With r2SCAN+rVV10, we obtain for Co3O5Cl (P31m) a largest atomic magnetic moment of 0.69 μB, a Js of 0.00 T and an energy by which FM order is favored over the best competing order of -12 meV per magnetic atom.

Calculations on monoclinic Rb3(N3)Cl2 (C2/m) with r2SCAN yield a computed minimum direct band gap of 4.78 eV.

Calculations on fcc platinum (+3% uniaxial strain along [110]) with r2SCAN yield a DOS within ~0.2 eV of EF of 1.665 states/eV per atom, an average vF of 4.468 10⁵ m/s, a direction-averaged Drude plasma frequency of 8.927 eV, an orientationally averaged ρλ figure of merit of 3.725 10⁻¹⁶ Ω m², a strain energy Es of 3.555 meV atom⁻¹ and a σ_uniaxial (tensile > 0) of 2.112 GPa. When unstrained Pt (Fm-3m) is measured, the plasma energy is 5.15 eV (Drude fit by eye to infrared optical constants).

Calculations on tetragonal Nb2Ir2GaAs (I-42d) with r2SCAN yield a mass per unit volume of 11.03 g/cm³ and a cohesive energy of 6.18 eV per atom.

With r2SCAN+U, we obtain for monoclinic TlNiF5 (C2/c) a mass per unit volume of 6.13 g/cm³ and a signed distance to the hull of all other phases (positive above) of 74 meV atom⁻¹.

With r2SCAN, we obtain for trigonal PtCuAl3 (P3m1) (remark: without LO-TO splitting) a maximum zone-center phonon frequency (no LO-TO splitting) of 377 cm^-1.

With r2SCAN, we obtain for orthorhombic LiPt2Cu (Imma) a ΔEf of -0.38 eV per atom.

Calculations on Co2TeSe3 (P21) with r2SCAN yield a largest atomic magnetic moment of 1.27 μB, a Js of 0.21 T, a magnitude of the spin polarization at the Fermi level of 98 % and an energy by which FM order is favored over the best competing order of 44 meV per magnetic atom.

Calculations on diamond (carbon) with PBEsol (remark: without LO-TO splitting) yield a maximum zone-center phonon frequency (no LO-TO splitting) of 1309 cm^-1. When it is measured, the highest zone-centre phonon is 1332 cm⁻¹ (diamond, single crystal, Raman).

Calculations on tetragonal BeSnS2 (P-4m2) with PET-OMat-S (machine-learned potential) yield a cell volume per atom of 21.8 A^3/atom.

Calculations on cubic Cu2AgIn (F-43m) with PBEsol yield a ΔEf of 0.07 eV per atom.

Calculations on BaNiGeN (P4/nmm) with r2SCAN yield a ΔEf of -0.54 eV per atom.

With r2SCAN, we obtain for monoclinic zirconium tetrafluoride (C2/c) a static dielectric constant of 12.6.

With r2SCAN, of the electrons alone, at long wavelengths, we obtain for LaOBr (P4/nmm) a refractive index of 2.073 and a linear birefringence of 0.076. Experimentally, LaOBr (tetragonal, P4/nmm) has a refractive index of 2 (Tb- or Tm-doped phosphor).

Calculations on rhombohedral NaY4C2H (R-3m) with r2SCAN+rVV10 yield a cell volume per atom of 21.3 A^3/atom.

Calculations on D022 VAl3 (I4/mmm) with r2SCAN yield a ΔEf of -0.34 eV per atom. As measured, it has a formation enthalpy of -111 kJ/mol, or -0.288 eV per atom (at 298 K, by calorimetry).

Calculations on a nanosheet of monoclinic W4S5Se3 (Cm) (2 layers) with MACE-MPA-0+D3(BJ) (machine-learned potential) yield an energy of cleavage of 0.52 J/m^2.

With PET-OMAD-S (machine-learned potential), we obtain for cubic K3NaBr4 (Pm-3m) a cell volume per atom of 33.2 A^3/atom.

With PBEsol, we obtain for CrB-type scandium monosilicide a DOS within ~0.2 eV of EF of 0.517 states/eV per atom, an arithmetic mean of the Voigt and Reuss shear moduli of 73.36 GPa, a Young's modulus E in the Hill approximation of 179.6 GPa, a polycrystalline Poisson's ratio ν (Hill average) of 0.224, an isotropic aggregate VP of 7.752 km s⁻¹ and a transverse elastic wave velocity in the polycrystal of 4.622 km s⁻¹.

Calculations on trigonal Si6BiAs3 (P-3m1) with r2SCAN+rVV10 yield a magnetization M of 0.00 μB/atom.

Calculations on a nanosheet of rhombohedral InGaSeTe (R3m) (3 layers) with MACE-MPA-0+D3(BJ) (machine-learned potential) yield an energy of cleavage of 0.40 J/m^2.

Calculations on L11 PtCu (R-3m) (+1.5% uniaxial strain along [0001]) with SevenNet-0 (machine-learned potential) yield a strain energy Es of 2.264 meV atom⁻¹ and a σ_uniaxial (tensile > 0) of 3.358 GPa.

Calculations on orthorhombic thallium chloride (Cmcm) with DD-r2SCANH with spin-orbit coupling yield a computed band gap of 3.47 eV. In the lab, TlCl (Pm-3m) shows a band gap of 3.22 eV (indirect).

Calculations on monoclinic LaCuTeS (P21/c) with r2SCAN yield an effective mass of electrons of 0.47 m_0.